Measured properties

## C3HON3 (P21/c, 32 atoms per cell, 100 K, diffraction)
Measured results
conventional cell volume: 336.4 Å³

## Sr2IN (R-3m, hexagonal axes, 12 atoms per cell, 150 K, diffraction)
Measured results
conventional cell volume: 320.2 Å³

## ErMn6Ge6 (P6/mmm, 13 atoms per cell)
Measured results
conventional cell volume: 192.2 Å³

## KAuI3 (P21/c, 20 atoms per cell, diffraction)
Measured results
conventional cell volume: 780.3 Å³

## Ba5Ta4O15 (P-3m1, 24 atoms per cell, diffraction)
Measured results
conventional cell volume: 341.5 Å³

## YbAl3 (AuCu3 type, Pm-3m, 4 atoms per cell)
Measured results
conventional cell volume: 74.09 Å³

## C3H8O7 (P-1, 36 atoms per cell, 295 K, diffraction)
Measured results
conventional cell volume: 270.2 Å³

## PtS2 (CdI2 type, P-3m1, 3 atoms per cell, 523 K)
Measured results
conventional cell volume: 55.31 Å³

## ZnTe (zincblende (B3), F-43m, 8 atoms per cell)
Measured results
conventional cell volume: 224.8 Å³

## NdPdBi (F-43m, Z = 4, 300 K, powder X-ray diffraction)
Measured results
conventional cell volume: 304.2 Å³

## H18C8N4O5 (C2, 70 atoms per cell, 122 K, diffraction)
Measured results
conventional cell volume: 579.3 Å³

## MgCl2 (R-3m, hexagonal axes, 9 atoms per cell, 295 K, synchrotron powder X-ray diffraction)
Measured results
conventional cell volume: 201.5 Å³

## TiGeSb (P4/nmm, Z = 2, single crystal, 295 K, single-crystal X-ray diffraction)
Measured results
conventional cell volume: 112.6 Å³

## K5Hg7 (Pbcm, Z = 4, diffraction)
Measured results
conventional cell volume: 1632 Å³

## KClO4 (cubic, F-43m, Z = 4, high-temperature phase, above 299.5 C)
Measured results
conventional cell volume: 416.8 Å³

## Li2CdSnS4 (Pmn21, Z = 2, 296 K, diffraction)
Measured results
conventional cell volume: 359.7 Å³